Compound & Symmetry & Case & Functional & Remark & Result & experiment \\
\hline
LiCuSn & P63/mmc, No. 194 & - & PBEsol & - & density 6.39 g/cc; total DOS at the Fermi energy 0.26 per eV per atom & - \\
LiAlSiS4 & I-4, No. 82 & - & r2SCAN & - & bulk modulus B 38 GPa & - \\
Mn15AlO24 & R-3, No. 148 & - & r2SCAN+U & - & highest magnetic moment on any atom 3.41 μB; magnetization 1.67 T; energy change from FM to the most stable non-FM ordering 13 meV per magnetic atom & - \\
GaAlAsP & Pm & 3 + 3 superlattice & PBE & - & hole effective mass (harmonic mean over directions) 0.264 m₀ & - \\
HfBe2 & Fd-3m, No. 227 & - & r2SCAN & - & highest magnetic moment on any atom 0.50 μB; magnetization 0.31 T; absolute spin polarisation at the Fermi level 11 %; energy change from FM to the most stable non-FM ordering 15 meV per magnetic atom & - \\
UV2N2 & R-3m & - & r2SCAN & - & formation energy -1.09 eV per atom & - \\
Mg2V2O7 & C2/m, No. 12 & - & r2SCAN & - & magnetic moment 0.00 μB/atom & - \\
InS & I4/mmm, No. 139 & - & r2SCAN+rVV10 & - & density 5.55 g/cc; E_compound − E_competing phases 23 meV/atom; crystal binding energy relative to isolated atoms 3.55 eV per atom & InS (Pnnm): density = 5.18 g/cm³ \\
Ag2BeCl6 & C2, No. 5 & - & r2SCAN+rVV10 & - & formation energy -0.90 eV per atom & - \\
CdCl2 & R-3m, No. 166 & 2D form, 3 layers & CHGNet 0.3.0+D3(BJ) (machine-learned potential) & - & cleaving energy 0.16 J m-2 & - \\
K2NaAl(BO3)2 & P-3m1 & - & r2SCAN & - & density 3.08 g/cc; crystal binding energy relative to isolated atoms 5.49 eV per atom & - \\
LuSnGe & Cmcm & - & r2SCAN & - & density 9.05 g/cc; crystal binding energy relative to isolated atoms 4.38 eV per atom; total DOS at the Fermi energy 0.372 per eV per atom & - \\
LiSrBi & F-43m, No. 216 & - & r2SCAN+rVV10 & - & magnetic moment 0.00 μB/atom & - \\
AgScF6 & P21/c, No. 14 & - & r2SCAN+rVV10 & - & atomic volume 13.7 Å^3/atom & - \\
POCl2F & Pnma, No. 62 & - & r2SCAN+rVV10 & - & density 2.14 g/cc; crystal binding energy relative to isolated atoms 3.70 eV per atom & - \\
rocksalt CdTe & - & - & r2SCAN & - & density 7.078 g/cc; mean nearest-neighbor separation 3.042 Å; lattice parameter a 6.084 Å; closest interatomic contact involving cadmium 3.042 Å & CdTe (F-43m): density = 5.84 g/cm³ \\
TlFeS2 & Ima2, No. 46 & - & a study of an altermagnet's splitting in HSE06 (with r2SCAN's k-mesh correction) & - & mean AM spin splitting at the HSE06 level 0.081 eV & - \\
ErIr4B4 & P2/c & - & PBE & - & density 14.09 g/cc; total DOS at the Fermi energy 0.26 per eV per atom & - \\
Cs2Cd2O3 & C2/m & - & r2SCAN+rVV10 & - & formation energy -1.29 eV per atom & - \\
CsClF & I4/mmm & - & r2SCAN & without LO-TO splitting & maximum zone-center phonon frequency (no LO-TO splitting) 410 1/cm & - \\
B3PS2 & R3m, No. 160 & - & a calculation of effective masses (r2SCAN on HSE06's structure, without spin-orbit coupling) & - & r²SCAN mean hole effective mass m_h* 0.85 m₀; m*_DOS,e 4.64 m₀; smallest principal value of the conduction-band effective mass tensor 0.29 m₀; CB to CB+1 separation ΔE at the CBM k-point 0.89 eV; density of states effective mass of holes m_dh 1.70 m₀; minimum eigenvalue of the hole effective-mass tensor 0.43 m₀ & - \\
MgGa2S4 & P-3m1 & - & r2SCAN+rVV10 & - & atomic volume 20.6 Å^3/atom & MgGa2S4 (C2/c): volume = 20.81 Å³/atom (diffraction) \\
pyrite-type NiAs2 & Pa-3, No. 205 & - & r2SCAN & - & atomic volume 15.8 Å^3/atom & volume = 16.01 Å³/atom (diffraction) \\
Sc2Au & I4/mmm & - & LDA & - & highest magnetic moment on any atom 0.28 μB; magnetization 0.19 T; absolute spin polarisation at the Fermi level 0.0 %; energy change from FM to the most stable non-FM ordering 7 meV per magnetic atom & - \\